First-principles data

## hcp Ni (space group No. 194)
r²SCAN+SOC results
spin part of the magnetisation: 0.77 T
measured: Ni (Fm-3m): saturation magnetisation = 0.63 T (0 K)

## Cs3Y2I9 (space group P-3m1)
DFT (r2SCAN) results
volume: 47.5 Å3/atom
measured: Cs3Y2I9 (P63/mmc): volume = 46.51 Å³/atom (diffraction)

## monazite CrLaO4
r²SCAN+U results
remark: without LO-TO splitting
highest-frequency Γ mode without LO–TO splitting: 864 cm⁻¹

## CaWO4 (space group I41/a), Ca on W's site
hybrid DFT (HSE06) results
charge-state transition level (4+/2+) referenced to the VBM: 1.14 eV
charge-state transition level (4+/2+) under the CBM: 4.54 eV
charge-state transition level (2+/+) referenced to the VBM: 1.19 eV
charge-state transition level (2+/+) under the CBM: 4.49 eV
charge-state transition level (+/0) referenced to the VBM: 1.71 eV
charge-state transition level (+/0) under the CBM: 3.98 eV

## GdLiSe2 (space group No. 141)
DFT (r2SCAN) results
VB1–VB2 splitting in the spin channel of the VBM: 0.00 eV

## IrPt3Sb8 (space group R-3), 193Ir Mössbauer spectrum
DFT (r2SCAN) results
isomer shift at Ir nuclei with respect to a metallic Ir absorber: -0.35 mm/s

## largely disordered AuCa/a-HfSiO4 interface, interfacial oxygen 2 nm⁻²
DFT (r2SCAN) results
remark: a learned potential made the glass; this method failed its lab check
effective gate work function φm,eff: 3.561 eV

## Ca5Sr3 (space group No. 166)
DFT (r2SCAN) results
unscreened plasma frequency: 2.16 eV
r.m.s. Fermi speed: 3.56 ×10⁵ m/s
figure of merit ρ0λ: 41.9 ×10⁻¹⁶ Ω m²
lowest free-carrier plasma energy: 2.01 eV
max. plasma freq.: 2.23 eV
resistivity × MFP along the best axis: 38.8 ×10⁻¹⁶ Ω m²

## IrTa (space group No. 123)
DFT (r2SCAN) results
a-axis lattice constant: 2.871 Å
c lattice constant: 3.842 Å
crystal density: 19.56 g/cm3
mean nearest-neighbour distance: 2.795 Å
shortest Ta–X distance (X in the first shell): 2.795 Å
largest Ta–ligand distance in the first coordination shell: 2.871 Å

## VH2 (111) grown on Pt2Ge3 (100)
r²SCAN+rVV10 results
shortest interfacial contact distance: 1.77 Å

## RuP3 (space group P-1), N on P's site, site 2i at 0.16 0.78 0.34
r²SCAN with HSE06 band edges results
no. of unpaired electrons for defect charge 0: 0.00
no. of unpaired electrons for defect charge -1: 1

## Bi2MgSrBa (space group No. 36)
DFT (r2SCAN) results
remark: signs depend on the cell's orientation
second-order nonlinear coefficient d32: 21.1 pm/V
second-order nonlinear coefficient d33: -16.3 pm/V
second-order nonlinear coefficient d31: -4.55 pm/V

## W2V (space group No. 139)
r²SCAN+SOC results
volume: 14.9 Å3/atom

## RhCoSb2 (space group No. 51)
hybrid DFT (HSE06) results
calculated band gap Eg: 0.00 eV

## Ga4MgBa2Ge3 (space group No. 115)
DFT (r2SCAN) results
lightness (L*): 80
a* coordinate in CIELAB color space: 1
CIELAB b* (+ yellow, − blue): -2
C* (CIELAB color): 2

## LiRb2As (space group No. 63)
r²SCAN+rVV10 results
n-type DOS effective mass: 0.20 m0
conduction band effective density of states Nc at 300 K: 2.2e+18 per cm³
ΔE to next CB: 0.75 eV
mh*: 4.6 m0
hole DOS effective mass: 13 m0
valence-band effective DOS at 300 K: 1.2e+21 per cm³

## PbCs6S4 (space group No. 186)
r²SCAN+rVV10 results
average Cs vibrational frequency ωav: 55 cm⁻¹
average Pb vibrational frequency ωav: 72 cm⁻¹
average S vibrational frequency ωav: 142 cm⁻¹

## PdFeKO4 (space group No. 10)
r²SCAN+U results
elastic stiffness C44: 19.8 GPa
elastic stiffness C55: 23.0 GPa
elastic stiffness C66: 66.1 GPa
elastic stiffness C15: -9.7 GPa
elastic stiffness C25: 3.7 GPa
elastic stiffness C35: 1.5 GPa

## Ca2SrF6 (space group No. 164)
r²SCAN+rVV10 results
calculated minimum direct band gap: 7.88 eV

## Ga2Pd6Sr3 (space group No. 229)
DFT (r2SCAN) results
ε″ (interband, 0.5 eV): 67
ε″ (interband, 0.75 eV): 36
ε″ (interband, 1 eV): 32
ε″ (interband, 1.25 eV): 21
ε″ (interband, 1.5 eV): 16
ε″ (interband, 2 eV): 12

## Co6Ti4ScMg (space group No. 139), pressure: 10 GPa
CHGNet 0.3.0 (machine-learned potential) results
volume: 12.7 Å3/atom

## 6H-SiC (0001) covered by VRh
DFT (r2SCAN) results
areal energy density of the interface: 0.92 J m-2

## V2CuLiMg2O8 (space group No. 38)
hybrid DFT (HSE06) results
remark: doubtful: it includes the strain energy of another functional's geometry
formation energy referenced to the Cmcm phases of MgCuVO4 and MgLiVO4: 0.548 meV per atom

## MgBa2C6O6N6 (space group No. 148), Al dopant on a Mg site (AlMg), at the chemical potentials of the host's decomposition phases
r²SCAN with HSE06 band edges results
remark: further charges may be stable
energy of formation for net charge +1 with the electron chemical potential at the VBM: -1.53 eV

## CuAlS2 (110)/CuAlTe2 (110) heterojunction
r²SCAN+rVV10 with HSE06 band edges results
band offset VBM(CuAlS2) − VBM(CuAlTe2): -0.669 eV
band offset CBM(CuAlS2) − CBM(CuAlTe2): 0.355 eV

## MnLi2Br4 (space group No. 65)
r²SCAN+U results
remark: without LO-TO splitting
highest-frequency Γ mode without LO–TO splitting: 312 cm⁻¹

## ZnHfMg (space group No. 129)
hybrid DFT (HSE06) results
remark: without LO-TO splitting
highest-frequency Γ mode without LO–TO splitting: 255 cm⁻¹

## Al2InZnY4 (space group No. 166)
DFT (r2SCAN) results
nearest-neighbour bond length d(Y–Zn): 3.05 Å
nearest-neighbour bond length d(Y–Al): 3.07 Å
nearest-neighbour bond length d(Y–In): 3.18 Å

## Heusler FeCo2Si
DFT (PBEsol) results
electronic density of states near the Fermi level (within about 0.4 eV): 1.135 states/eV per atom
largest atomic spin magnetic moment: 2.698 Bohr magnetons
measured: ordered moment = 2.6 μB (L2_1 full Heusler, for Fe, 300 K, XMCD at L2)

## Np3MnLi3Se8 (space group No. 166)
DFT (r2SCAN) results
selenium 4p band centre (filled states only, Fermi level at zero): -2.68 eV

## Ru (0001) grown on Mn2Au (001), fit 2
r²SCAN+rVV10 results
ideal work of separation: 3.98 J m-2
shortest interfacial contact distance: 2.39 Å
contact potential difference Φ(Ru) − Φ(Mn2Au): 1.09 eV

## PmNd2Li3Se6 (space group No. 12)
r²SCAN shifted to the HSE06 gap results
refractive index along c* at a wavelength of 589 nm: 2.61
refractive index at 589 nm for light polarized along a: 2.75
refractive index along the b axis at 589 nm: 2.75